hybrid DFT (HSE06) predicts that thortveitite-type cobalt pyroarsenate (at a pressure of 5 GPa) has a lattice constant a of 6.472 angstrom, a b of 8.409 angstrom, a c-axis lattice parameter of 4.750 angstrom, a theoretical density of 4.981 g/cm³, an average nearest-neighbour interatomic distance of 1.739 angstrom and a ΔV/V0 of -3.814 %.
DFT (r2SCAN) predicts that rhombohedral GaHf₂N in R3m, No. 160 has a lattice constant a of 3.192 angstrom and a c-axis lattice parameter of 20.98 angstrom.
r2SCAN+D3(BJ) gives trigonal Hf₂Se₃Te₃Ti in P3m1, No. 156 (under uniaxial strain of +3% in the [112̄0] direction) a lattice constant a of 3.801 angstrom, a c-axis lattice parameter of 19.34 angstrom, a theoretical density of 6.911 g/cm³, an average nearest-neighbour interatomic distance of 2.716 angstrom, a shortest bond length from Se to its first coordination sphere of 2.646 angstrom and a maximum distance from Se to its first-shell neighbors of 2.696 angstrom.
DFT (r2SCAN) gives Cu substituting for Au in Fe2RhAu in P4/mmm (1 in 8) a lattice constant a of 3.862 angstrom, a c-axis lattice parameter of 3.721 angstrom, an avg. dopant–NN distance (12 neighbors) of 2.644 angstrom and a relative change in volume per atom of -1.254 %.
r2SCAN0 predicts that scheelite-type strontium tungstate has a lattice constant a of 5.411 angstrom and a c-axis lattice parameter of 11.870 angstrom. Experimentally, SrWO4 (I41/a) has a = 5.4 Å (tetragonal).
optB86b-vdW predicts that C14 Os₂Sc has a lattice constant a of 5.192 angstrom and a c-axis lattice parameter of 8.484 angstrom. When it is measured, a = 5.188, c = 8.505 Å (MgZn2 type (C14)).
HSE06+D3 gives monoclinic C₆H₆Se₄ in P2₁, No. 4 a lattice constant a of 6.556 angstrom, a b of 9.573 angstrom, a c-axis lattice parameter of 7.691 angstrom, a theoretical density of 2.768 g/cm³, an average nearest-neighbour interatomic distance of 1.335 angstrom and a cell angle beta (conventional cell) of 101.7 deg.
hybrid DFT (HSE06) gives triclinic CdP₃SbSi₂Zn in P1, No. 1 (at a pressure of 8 GPa) a lattice constant a of 5.505 angstrom, a b of 5.594 angstrom, a c-axis lattice parameter of 6.490 angstrom, a theoretical density of 4.600 g/cm³, an average nearest-neighbour interatomic distance of 2.285 angstrom and a shortest bond length from Si to its first coordination sphere of 2.204 angstrom.
DFT (r2SCAN) gives monoclinic S₃Se₃Sn₄Zn₂ in C2/m, No. 12 (at a pressure of 6 GPa) a lattice constant a of 20.49 angstrom, a b of 3.897 angstrom, a c-axis lattice parameter of 6.763 angstrom, a theoretical density of 6.116 g/cm³, an average nearest-neighbour interatomic distance of 2.704 angstrom and a shortest bond length from S to its first coordination sphere of 2.513 angstrom.
hybrid DFT (HSE06) predicts that monoclinic SSe₂Zn₃ in Cm, No. 8 has a lattice constant a of 14.69 angstrom, a b of 3.962 angstrom and a c-axis lattice parameter of 9.448 angstrom.
DFT (r2SCAN) gives GaAlPSb in P-4m2 (at 1.5 GPa) a lattice constant a of 4.075 angstrom, a c-axis lattice parameter of 11.56 angstrom, a theoretical density of 4.317 g/cm³, an average nearest-neighbour interatomic distance of 2.453 angstrom, a shortest bond length from Sb to its first coordination sphere of 2.585 angstrom and a maximum distance from Sb to its first-shell neighbors of 2.601 angstrom.
hybrid DFT (HSE06) gives CaCl2-type platinum dioxide a lattice constant a of 4.531 angstrom, a b of 4.495 angstrom, a c-axis lattice parameter of 3.123 angstrom, a theoretical density of 11.86 g/cm³, an average nearest-neighbour interatomic distance of 1.990 angstrom and a shortest bond length from O to its first coordination sphere of 1.990 angstrom. When it is measured, a = 4.484, b = 4.539, c = 3.136 Å (experimental value quoted from Range et al. 1987, on the paper's own axes). When PtO2 (P-3m1) is measured, the density is 10.2 g/cm³.
DFT (PBEsol) gives LaCoGe in P4/nmm (spins alternating (001) planes) a lattice constant a of 4.125 angstrom, a c-axis lattice parameter of 6.996 angstrom, a theoretical density of 7.545 g/cm³ and an average nearest-neighbour interatomic distance of 2.595 angstrom. When LaCoGe (P4/nmm) is measured, a = 4.194, c = 7.028 Å (diffraction).
DFT (r2SCAN) predicts that a two-dimensional (2D) nanosheet of AlPSSi has a lattice constant a of 3.559 angstrom and a separation of the outermost nuclei along the surface normal of 4.468 angstrom.
DFT (r2SCAN) predicts that monoclinic P₂Pd₈Sb in C2/m, No. 12 (ε_biax = +0.75% in the (100) plane) has a lattice constant a of 7.320 angstrom, a b of 10.90 angstrom, a c-axis lattice parameter of 4.421 angstrom, a theoretical density of 10.09 g/cm³, an average nearest-neighbour interatomic distance of 2.415 angstrom and a shortest bond length from Pd to its first coordination sphere of 2.359 angstrom.
DFT (r2SCAN) predicts that trigonal AuSbSn in P3m1, No. 156 (at a pressure of 3 GPa) has a lattice constant a of 4.051 angstrom, a c-axis lattice parameter of 5.043 angstrom, a theoretical density of 10.13 g/cm³, an average nearest-neighbour interatomic distance of 2.777 angstrom, a shortest bond length from Sb to its first coordination sphere of 2.774 angstrom and a maximum distance from Sb to its first-shell neighbors of 2.774 angstrom.